First-principles data

With r2SCAN, we obtain for Sr2AgSi3 (Fddd, no. 70) an average QTAIM charge of Sr of 1.39 e, an average QTAIM charge of Ag of -0.69 e and an average QTAIM charge of Si of -0.70 e.
With HSE06 + spin-orbit coupling, we obtain for hole-type charge carriers in BiMg2ScO6 (R3, no. 146) a max. power factor/τ (T = 300 K) of 26 ×10¹⁰ W/(m K² s), a max. power factor/τ (T = 600 K) of 34 ×10¹⁰ W/(m K² s) and a max. power factor/τ (T = 900 K) of 34 ×10¹⁰ W/(m K² s).
Calculations on La3RhSn3Ge2 (P-62m) with r2SCAN yield a L* value of 77, a color coordinate a* of 0.00, a b* value of -1 and a C*_ab of 1.
With r2SCAN, we obtain for CaGa5 (Immm, no. 71) an average QTAIM charge of Ca of 1.35 e and an average QTAIM charge of Ga of -0.27 e.
Calculations on a-Fe-Cr-B (27 at.% Cr and 10 at.% B, balance Fe) with r2SCAN (remark: a learned potential made the glass) yield a mass density of 7.167 g cm⁻³, a mean coordination of 12.42, a mean nearest-neighbour bond distance of 2.559 angstrom and a formation energy of 0.223 eV per atom.
Calculations on C14H6F8Si (C2/c) with r²SCAN+rVV10 yield a splitting of the top two valence bands of 0.00 eV.
With r²SCAN+rVV10, we obtain for C9H13N4NdO9 (P-1, no. 2) (remark: 4f levels left out) a hull distance of 156 meV/atom and a ρ of 2.42 g cm⁻³.
Calculations on chromium monosulfide (CrS) (C2/c, no. 15) with PBE+U yield a calculated E_g (direct) of 1.16 eV.
With r2SCAN, we obtain for Sr2YRh4Sb3 (P-4m2, no. 115) a wavelength of the reflectance dip of 480 nm and a reflectance at the dip of 41 %.
Calculations on SZO (SrZrO3) (Imma, no. 74) with r2SCAN yield a Bader volume averaged over Sr sites of 16.6 Å³, a Bader volume averaged over Zr sites of 9.9 Å³ and a Bader volume averaged over O sites of 14.4 Å³.
Calculations on NbO (110) grown on TiO2 (101) [I4_1/amd] with r²SCAN+rVV10 (remark: this method failed a lab check: work of separation) yield a work of interfacial separation of 1.40 J m⁻².
Calculations on Mg2Cr3TiS8 (R-3m, no. 166) (at 600 K) with r2SCAN yield a κ_L,a of 6.2 W/mK, a lattice thermal conductivity κ_l in the b direction of 6.2 W/mK and a lattice thermal conductivity along the c axis of 6.0 W/mK.
With HSE06 + spin-orbit coupling, we obtain for hole-type charge carriers in CaCuSb (P6_3/mmc, no. 194) a S (600 K, doping 1e+18 cm⁻³) of 14 μV/K, a S (600 K, doping 1e+19 cm⁻³) of 74 μV/K and a S (600 K, doping 1e+20 cm⁻³) of 69 μV/K.
Calculations on Pb2ZrSnO6 (Pmm2) (+2% biaxial strain in the (001) plane, other dimensions held) with HSE06 yield a calculated E_g of 3.8 eV.
In experiments on Ni2B (I4/mcm), the bulk modulus is 236.8 GPa (powder, high-pressure X-ray diffraction). In experiments on Ni2B (tetragonal, I4/mcm), the density is 8.05 g/cm³ (theoretical density from lattice). With r2SCAN, we obtain for Ni2B (C2/m) a G of 99.5 GPa, an elastic modulus of 262 GPa, a ν of 0.31, a ρ of 8.00 g cm⁻³, a bulk modulus of 234 GPa and a universal anisotropic index of 0.59.
With r2SCAN, we obtain for Cu2CmO4 (I4_1/a, no. 88) an electron band mass of 1.30 m₀.
Calculations on Mg2Cr3O8 (P6_3mc, no. 186) with r²SCAN+U shifted to the HSE06 gap yield an ordinary index n_o at 589 nm (E ⊥ c) of 3.01 and a real part of the refractive index for E ∥ c at 589 nm of 2.31.
With PET-OMat-S (machine-learned potential), we obtain for MgHgZnTe3 (Pmm2, no. 25) a softest optical mode frequency at q = 0 (negative if unstable) of 22.15 1/cm, an average lattice thermal conductivity at 300 K of 1.599 W/mK and a direction-averaged lattice contribution to the thermal conductivity at 300 K with every element isotopically pure of 1.622 W/mK.
Calculations on VMnNi6 (P4/mmm) with r2SCAN yield an imaginary dielectric function ε_2 (interband only) at 3 eV of 17 and an imaginary dielectric function ε_2 (interband only) at 5 eV of 5.7.
Calculations on La2NiCu (Amm2, no. 38) (+6.75% shear strain between [100] and [001]) with v2-sregTM yield an electronic density of states near the Fermi level (within about 0.2 eV) of 0.945 states/eV per atom and a Fermi velocity averaged over the Fermi surface of 2.933 10⁵ m/s.
With r2SCAN, we obtain for V4SiSb2(110) (I4/mcm, no. 140) (a half layer of Sb termination above 2 V) a specific surface energy of 1.1 J m⁻².
With HSE06, we obtain for indium tantalate (InTaO4) (C2/m, no. 12) a heat of formation of -2.4 eV per atom.
With PET-OMat-S+D3(BJ) (machine-learned potential), we obtain for ordered Mg0.5Cd0.25Zn0.25Te (I-42m, no. 121) an average volume per atom of 32 Å3/atom.
Calculations on Mg3Si2O5(OH)4 (P63cm) with HSE06 yield a calculated E_g of 6.3 eV.